Calculated properties

Within MACE-MPA-0 (machine-learned potential), Ti₂FeNi₉ (No. 123) (remark: without LO-TO splitting) is found to have a top optical phonon of 275 cm⁻¹.
InPO₄ (No. 65) was studied in hybrid DFT (HSE06), where its energy of formation equals -1.59 eV per atom.
Within PBE0, As on Ge's site next to N on O's site in rutile GeO2 (P42/mnm) (remark: As_Ge–N_O(+6) may not be converged; As_Ge–N_O(+4) has rearranged away from the named sites; As_Ge–N_O(+4) may not be converged; the host may rearrange around As_Ge–N_O(+6)) is found to have a transition level above valence band (+6/+4) of 0.47 eV.
Within DFT (r2SCAN), the (111) surface of Pd2HfIn (Fm-3m) (ending in half a plane of In over Pd) is found to have a work function of 4.60 eV.
Tl3UGe2Se6 (C2/m) was studied in r2SCAN+rVV10, where its field gradient Vzz (Ge) equals -1.12 ×10²¹ V/m², its field gradient's asymmetry (Ge) equals 0.28, its quadrupole coupling size (Ge) equals 5.31 MHz and its highest NQR line (Ge) equals 0.879 MHz.
L12 LaSn3 (Pm-3m) was studied in AM05, where its lowest optical phonon at the zone centre (negative if imaginary) equals 58.56 cm⁻¹.
TiO₂-II (No. 60) was studied in LDA (VWN), where its computed band gap equals 2.54 eV. In the lab, TiO2 (Pbcn) shows a band gap of 3.18 eV (powder, nanostructure, valence-loss EELS and UV-VIS diffuse reflectance).
Within DFT (r2SCAN), Pb₂FePaO₈ (No. 65) is found to have an electrons per atom (filled shells, Pb 6s) of 0.9, a band centre from the valence band top (filled shells, Pb 6s) of -7.50 eV, an electrons per atom (filled shells, Pb 6p) of 0.9, a band centre from the valence band top (filled shells, Pb 6p) of -3.92 eV, an electrons per atom (filled shells, Fe 3d) of 5.7 and a band centre from the valence band top (filled shells, Fe 3d) of -4.16 eV.
Within hybrid DFT (HSE06), Pb₂HgSn₂S₅ (No. 166) (remark: doubtful: it includes the strain energy of another functional's geometry) is found to have an energy of formation of -0.37 eV per atom.
KNCO (R3m) was studied in DFT-LDA, where its mean electronic relative permittivity equals 2.084, its long-wavelength refractive index (mean over directions) equals 1.444 and its birefringence (extraordinary less ordinary index) equals 0.228.
Within DFT (r2SCAN), LaIrSb (Pnma) is found to have a computed band gap of 0.00 eV.
Within r2SCAN with HSE06 band edges, a zirconium-for-lanthanum substitution (Zr_La) in LaCuOSe (No. 129) (Δμ at the growth limit of lowest defect ΔHf) (remark: further charges may be stable) is found to have a formation energy with Fermi level in mid gap of 1.48 eV.
Nb₂MoAl (No. 131) was studied in DFT (r2SCAN), where its density of states within about 0.4 eV of the Fermi level equals 0.718 states/eV per atom and its energy relative to the Fm-3m order equals -33.81 meV/atom.
In3GaSe2S2 (R3m) (+2% biaxial strain in the (0001) plane, other dimensions held) was studied in HSE06+D3(BJ), where its computed band gap equals 1.15 eV.
C14H11FN2O3 (Cc) was studied in r2SCAN+rVV10, where its field gradient Vzz (F) equals 27.4 ×10²¹ V/m² and its field gradient's asymmetry (F) equals 0.20.
Within HSE03, B2 ScCo(110) surface (film thickness 6.5 Å) is found to have a work function of 3.81 eV.